First-principles data

DFT-r2SCAN run on Rb2ZrClI3Br2 in Cm, #8 (remark: doubtful: the cell and its end members may not have kept one structure) finished: alloy formation enthalpy from the I4mm parent compounds Rb2ZrClBr5 and Rb2ZrClI5 = -6.620 meV atom⁻¹
HSE06+SOC run on PtS in P42/mmc, holes finished: maximum power factor per unit relaxation time (PF/τ) at 300 K = 15 ×10¹⁰ W/(m K² s), maximum power factor per unit relaxation time (PF/τ) at 600 K = 45 ×10¹⁰ W/(m K² s), maximum power factor per unit relaxation time (PF/τ) at 900 K = 80 ×10¹⁰ W/(m K² s)
r2SCAN+rVV10 run on AgGaTe2(110) [I-42d]/AlSb(110) [F-43m] interface (remark: not checked against measurements) finished: Ev(AgGaTe2) - Ev(AlSb) = -0.10 eV, Ec(AgGaTe2) - Ec(AlSb) = -0.74 eV
DFT-r2SCAN run on Cs3SrCd2F9 in P-3m1, #164 finished: average Bader volume of Cs = 33.4 Å³, average Bader volume of Sr = 16.2 Å³, average Bader volume of Cd = 14.0 Å³, average Bader volume of F = 15.7 Å³
DFT-r2SCAN run on SrY2Si3O10 in P-1, #2, at 600 K finished: median mean free path of heat carriers = 7.8 nm, thermal-conductivity-weighted median phonon group velocity = 2.9 km/s, median τph (heat carriers) = 2.5 ps
DFT-r2SCAN run on KRhO2 in P63/mmc, #194 finished: in-plane (ab) hole effective mass = 5.2 m₀, hole effective mass along c = 5.9 m₀
DFT-r2SCAN run on Co5Ir in Cmmm, #65 finished: bulk modulus = 210 GPa
PET-OMat-S (machine-learned potential) run on Ge7Si2C in R3m, #160 finished: elastic modulus C44 = 43.54 GPa, polycrystalline Poisson's ratio ν (Hill average) = 0.245, empirically estimated Vickers hardness = 6.511 GPa, longitudinal sound speed in the polycrystalline material = 5.242 km/s, isotropic aggregate VS = 3.046 km/s, Debye temperature (elastic) = 367.1 K
DFT-r2SCAN run on ZnGa4As4S in R3m, #160, neutral V_S defect, S-rich finished: unrelaxed E_form = 4.21 eV, ΔM_tot = 0.0 Bohr magnetons
MVS run on NaLiAg2HfS4 in P-42m, #111, +1% biaxial strain in the (001) plane finished: calculated electronic band gap = 2.6 eV
vdW-DF-C09 run on LaNi2In in R-3m, #166 finished: density of electronic states g(E) within roughly 0.2 eV on either side of the Fermi level = 0.702 states/eV per atom, average band velocity magnitude at EF = 4.084 10⁵ m/s
DFT-PBEsol run on Pb5S2SeTe2 in Imm2, #44 finished: average volume per atom = 29 Å³ per atom
DFT-r2SCAN run on Pr2ThS5 in Pnma, #62 finished: average volume per atom = 24 Å³ per atom
DFT-PBEsol run on CuBS2 in I-42d, #122, +3% uniaxial strain along [001] finished: unit cell dimension a = 4.899 Å, lattice constant c = 9.282 Å, density = 4.130 g/cc, ⟨dNN⟩ = 2.022 Å, smallest first-neighbour distance of boron = 1.949 Å, maximum first-shell bond length around boron = 1.949 Å; vs measured: unstrained CuBS2 (I-42d): a = 5.044, c = 8.947 Å (powder X-ray diffraction)
DFT-HSE06 run on TlSbF4 in P21/c, #14 finished: calculated electronic band gap = 5.2 eV
r2SCAN+rVV10 and r2SCAN run on Rb2SeCl6 in Fm-3m, #225 finished: frequency of the most intense IR-active phonon = 268 cm⁻¹, intensity of the strongest infrared line = 1559 km/mol, total IR intensity = 1729 km/mol, highest polar longitudinal optical phonon frequency = 321 cm⁻¹
PET-MAD-S 1.6 (machine-learned potential) run on In3GaP3As in Cm, #8, +2.4% biaxial strain in the (001) plane finished: average volume per atom = 26 Å³ per atom
DFT-HSE06 run on Rb2ZnSnTe4 in I-42m, -1% uniaxial strain along [001] finished: unit cell dimension a = 8.968 Å, lattice constant c = 7.186 Å, density = 4.973 g/cc, ⟨dNN⟩ = 2.945 Å, smallest first-neighbour distance of tin = 2.761 Å, maximum first-shell bond length around tin = 2.761 Å
SevenNet-0 (machine-learned potential) run on Pb2CdS3 in I4/mmm, +1.5% biaxial strain in the (110) plane finished: average volume per atom = 26 Å³ per atom
DFT-r2SCAN run on LaPd2Au3 in Imm2 finished: La-site field-gradient asymmetry parameter = 0.31, Vzz(Pd) = -10.9 ×10²¹ V/m², Pd-site field-gradient asymmetry parameter = 0.03
r2SCAN+U run on Y2NiRuO6 in P21/c, #14 finished: average phonon frequency of the Y atoms = 177 cm⁻¹, average phonon frequency of the Ni atoms = 229 cm⁻¹, average phonon frequency of the Ru atoms = 254 cm⁻¹, average phonon frequency of the O atoms = 425 cm⁻¹
DFT-HSE06 run on MnGaP2O8 in C2, #5, on the lattice of AlGaP2O8 finished: calculated electronic band gap = 2.5 eV
vdW-DF3-opt1 run on Ca4Zn2N2BiSb in P4/mmm, #123, P4/mmm order with 0% unlike pairs (remark: doubtful: it includes the strain energy of another functional's geometry) finished: relative energy E_rel (reference: I4/mmm ordering) = -1.758 meV atom⁻¹
r2SCAN+rVV10 run on YMnInSe3 in Cmcm, #63 finished: bulk modulus = 31 GPa